r2SCAN meta-GGA predicts that rhombohedral VMg2SbO6 [R3] has a principal component of the electric field gradient at the vanadium site of 8.17 ×10²¹ V/m², an asymmetry parameter of the electric field gradient at V of 0.03, an absolute value of eQV_zz/h at the vanadium nucleus of 10.3 MHz, a max. NQR freq. (V) of 2.20 MHz, a principal component of the electric field gradient at the antimony site of 0.28 ×10²¹ V/m² and an asymmetry parameter of the electric field gradient at Sb of 0.08. HSE06+SOC gives holes in monoclinic Re2BiO6 [C2/c] a Seebeck coefficient S at T = 900 K and doping concentration 1e+18 cm⁻³ of -8 μV K⁻¹, a Seebeck coefficient S at T = 900 K and doping concentration 1e+19 cm⁻³ of -8 μV K⁻¹, a Seebeck coefficient S at T = 900 K and doping concentration 1e+20 cm⁻³ of -8 μV K⁻¹ and a Seebeck coefficient S at T = 900 K and doping concentration 1e+21 cm⁻³ of -10 μV K⁻¹. rev-vdW-DF2 gives ZrTiTe4 [P2/m] (remark: doubtful: the average over energy may be far from the value at the Fermi level itself, and can even change the other way) a density of states N(E) averaged over approximately EF ± 0.2 eV of 0.369 states/eV per atom. r2SCAN+rVV10 gives tetragonal Bi2SnGa2 [I4/mmm] a Ga 4s PDOS at EF (states/eV/Ga atom) of 0.090, a Ga 4p PDOS at EF (states/eV/Ga atom) of 0.29, a Sn 5s PDOS at EF (states/eV/Sn atom) of 0.071, a Sn 5p PDOS at EF (states/eV/Sn atom) of 0.33, a Bi 6s PDOS at EF (states/eV/Bi atom) of 0.039 and a Bi 6p PDOS at EF (states/eV/Bi atom) of 0.45. r2SCAN with the coupling to phonons predicts that rhombohedral Mo3V3Si2 [R32] has a γ (r2SCAN, with SOC correction if any) of 9.70 mJ/(mol K²). r2SCAN meta-GGA gives tetragonal HgCdMgS3 [P-4m2] (remark: without LO-TO splitting) a highest phonon wavenumber at q = 0 (without LO–TO splitting) of 377 cm-1. r2SCAN meta-GGA predicts that Co2AlInO8 [P-1] has a theoretical density of 5.513 g/cc, a mean nearest-neighbor separation of 1.863 angstrom, a lattice constant a of 4.555 angstrom, a lattice parameter b of 5.177 angstrom, a unit-cell parameter c of 5.285 angstrom and a Co-site bond length averaged over the 6 nearest neighbours of 1.854 angstrom. r2SCAN+rVV10 gives triclinic AlGaZnTeSe3 [P1] a single-crystal elastic constant C11 of 65.3 GPa, a single-crystal elastic constant C12 of 31.6 GPa, a single-crystal elastic constant C13 of 35.3 GPa, a single-crystal elastic constant C22 of 63.5 GPa, a single-crystal elastic constant C23 of 35.0 GPa and a single-crystal elastic constant C33 of 68.5 GPa. HSE06 hybrid DFT predicts that cubic IrRuMnNb [F-43m] ((111)-plane biaxial strain: +1%, cell clamped out of plane) has a calculated bandgap energy of 0.0 eV. r2SCAN meta-GGA gives monoclinic Zn2Au6Cu [C2/m] a (ρλ)_max (worst transport axis) of 13.2 ×10⁻¹⁶ Ω m². r2SCAN+U gives rhombohedral Cr3ZnNa4O8 [R-3m] a 400–700 nm absorption cross section per volume of a sphere in water in the small-particle limit of 1.4 μm²/μm³ and a 700–1350 nm absorption cross section per volume of a sphere in water in the small-particle limit of 2.4 μm²/μm³. Experimentally, Pd3Y (Pm-3m) has a formation enthalpy of -316 kJ/mol (direct synthesis calorimetry). DFT-LDA predicts that AuCu3-type Pd3Y has a formation energy per atom of -0.9 eV per atom. r2SCAN meta-GGA gives α-uranium trioxide [P-3m1] a B0 of 187 GPa. HSE06 hybrid DFT gives ScLa2Y [P4/mmm] a density of states N(E) averaged over approximately EF ± 0.2 eV of 0.891 states/eV per atom and a mean Fermi velocity ⟨vF⟩ of 4.334 10⁵ m/s. r2SCAN+rVV10 predicts that tetragonal PtRb2I4Br2 [I4/mmm] has a ΔE_hull of 8 meV per atom, a cohesive energy (E_coh) of 2.83 eV per atom, a theoretical density of 5.26 g/cc and a formation energy per atom including spin-orbit coupling of -0.982 eV per atom. r2SCAN meta-GGA gives CsSc(SeO3)2 [Pnma] a cesium 5p occupation number per atom of 6.0, a centre of gravity of the occupied Cs 5p states with respect to the top of the valence band of -6.08 eV, a scandium 3d occupation number per atom of 1.2, a centre of gravity of the occupied Sc 3d states with respect to the top of the valence band of -2.93 eV, a selenium 4p occupation number per atom of 2.1 and a centre of gravity of the occupied Se 4p states with respect to the top of the valence band of -4.54 eV.